compound; space group; method; result; lab value
Be2CdHgSe4 (beryllium cadmium mercury selenide); I-42m; HSE06; formation energy -0.65 eV per atom; -
SnTa2O6 (tin tantalum oxide); C2/m; r2SCAN; average volume per atom 14.5 Å^3/atom; SnTa2O6 (Cc): volume 12.85 Å³/atom (diffraction)